* Ta₂WH₂ in Imm2: DFT-r2SCAN volume 11.4 Å³/atom
* LiCdPS₄ in I4̄: DFT-HSE06 calculated band gap 3.93 eV
* HfTaNbC₃ in I4mm, Mo on the Nb site (MoNb), 1 out of 5: MACE-MPA-0 (machine-learned potential) substitution energy 1.15 eV
* Gd3Ag7In2 in I4/mmm: DFT-r2SCAN formation energy -0.30 eV/atom
* HfZnO₃ in R32, neutral F interstitial (Fᵢ), 40-atom supercell, elemental reference states: SevenNet-l3i5+D3(BJ) (machine-learned potential) formation energy -0.81 eV
* Pb₂TmSbO₆ in R3̄: DFT-r2SCAN (remark: 4f moments left out) magnetic moment 0.00 μB/atom
* Li2SiN2 in I-42d, start: r²SCAN: GW (G₀W₀@r²SCAN) calculated band gap 6.67 eV
* HgIBr in Cm: r²SCAN+rVV10 volume 35.8 Å³/atom
* rocksalt TiN: r²SCAN, for the best-conducting or the mean polarisation energy of the lowest plasmon for the best-conducting or the mean polarisation 2.74 eV
* Mg₂OsN₄ in I4̄2d: DFT-HSE06 calculated band gap 1.80 eV
* Ba3Cr3N8 in P3m1: DFT-r2SCAN formation energy -0.63 eV/atom
* NaMn2AsTe in P21/m: r²SCAN+rVV10 calculated band gap 0.89 eV
* TaMnRuAl in F4̄3m: DFT-PBE volume 14.2 Å³/atom
* ilmenite-type NaNbO₃: the RPA on the volume (on PBEsol's orbitals) volume by the RPA 12.81 Å³ per atom [observed: volume 12.83 Å³/atom (diffraction)]
* BaSr₂Ag₃P₃ in P6₃22: DFT-HSE06 calculated least direct gap 0.92 eV
* wurtzite GaP in P6₃mc: DFT-r2SCAN formation energy -0.52 eV/atom [observed: GaP (sphalerite, F-43m): formation enthalpy -24.9 kcal/mol (298 K, from cell with black phosphorus, emf)]
* BeSO₄ in I4̄, under biaxial strain of -1% in the (001) plane: DFT-PBEsol calculated band gap 7.03 eV
* antiperovskite Fe₃PtN: DFT-r2SCAN density 10.99 g/cm³, energy above competing phases -13 meV/atom, cohesive energy 5.11 eV/atom, states at Fermi level 0.66 per eV per atom
* Li3GaAs2 in Cmce: DFT-r2SCAN density 3.68 g/cm³, energy above competing phases -34 meV/atom, cohesive energy 2.95 eV/atom
* BiTeBr in P6₃mc: DFT-HSE06 calculated least direct gap 1.74 eV [observed: BiTeBr (P3m1): smallest direct gap 0.5 eV (295 K, absorption edge)]
* AuAg₂Sn in P6̄m2: AM05 volume 19.0 Å³/atom
* CaPdH₂ in P4/mmm: linear response in PBEsol electron-phonon coupling λ 0.36
* zincblende ZnSe in F4̄3m, +2% uniaxial strain parallel to [001]: GW (G₀W₀@PBE) calculated smallest direct gap 2.297 eV [observed: unstrained ZnSe (F-43m): band gap 2.67 eV (300 K, direct)]
* ZrSiC2 in P3m1, +2.4% uniaxial strain along [11-20], other dimensions held: DFT-PBEsol calculated band gap 0.97 eV
* 2H-AlN: RPBE+D3(BJ) calculated band gap 4.49 eV [observed: band gap 6.1 eV (wurtzite, single crystal, 1.7 K, optical reflectance plus estimated exciton binding energy)]
* Ba2AlTaO6 in P4/mmm, +2% biaxial strain in the (001) plane: DFT-PBEsol (remark: doubtful) hole mass (harmonic mean over directions) 1.341 m_e
* Mg₃PbSe₄ in P4̄3m: mBJ hole mass (harmonic mean over directions) 0.923 m_e
* ThPoTe₃ in P4/nmm, wavelength: 1100, thickness: 10: DFT-r2SCAN chroma C* 8, share of sunlight that a flat surface absorbs 45 %, transmittance of daylight through a film 10 nm thick 46 %, width of the hyperbolic range of photon energy 0.60 eV, contrast of the reflectance between polarisations at 1100 nm 41 points
* BaSnF4 in P4/nmm: DFT-PBE density 4.79 g/cm³, energy above competing phases 3 meV/atom, cohesive energy 4.70 eV/atom [observed: density 5.15 g/cm³ (tetragonal, X-ray density)]
* AgNbO2F2 in Pc: optB86b-vdW volume 14.2 Å³/atom
* diamond-cubic Ge: r²SCAN+rVV10 volume 22.6 Å³/atom [observed: volume 22.63 Å³/atom (diffraction)]
* Li4AgCl5 in C2/m: DD-RSH-CAM with spin-orbit coupling calculated excess of the least direct gap over the band gap by DD-RSH-CAM 0.45 eV